Computed values

* Fe$_{2}$SrAs$_{2}$ in I4/mmm: revPBE spin moment of Fe 2.13 μB; vs expt.: ordered moment = 0.94 μB (for Fe)
* FeTmO$_{3}$ in Pnma: revPBE+D3 (remark: 4f moments left out) spin moment of Fe 3.54 μB
* franklinite (Fe$_{2}$ZnO$_{4}$): r2SCAN+U spin moment of Fe 4.01 μB, spin moment of O 0.28 μB; vs expt.: ordered moment = 3 μB (single crystal, for Fe, 6 K, single-crystal neutron diffraction)